Simulation summary

At the r²SCAN level, Sr2PtAg3 (Cm, No. 8) shows an unscreened free-carrier plasma energy ħω_p of 3.78 eV, an unscreened plasma energy (minimum over polarisation directions) of 3.41 eV, an energy of the lowest plasmon mode of 7.12 eV, a Q_LSP (−ε′/ε″) at 633 nm of 0.16, a solar absorptance α_s (opaque) of 45 % and a VLT (10 nm film) of 34 %.

At the HSE level, sodium at the rubidium position (NaRb) in RbSn2Br5 (Fmmm, No. 69) (1/4 substitution) shows a computed largest energy gap near the Fermi level of 3.156 eV and a computed electronic gap between occupied and empty levels of 3.156 eV. In the lab, undoped RbSn2Br5 (I4/mcm) shows an optical gap of 3.2 eV (powder, optical spectroscopy).

According to r²SCAN, MgTi2O5 (magnesium dititanate) (C2/c, No. 15) has a second-order elastic constant C46 of 10.9 GPa.

At the r²SCAN level, FeRhSb6 (C2/m, No. 12) shows a D(E_F) with spin-orbit interaction of 0.05 per eV per atom.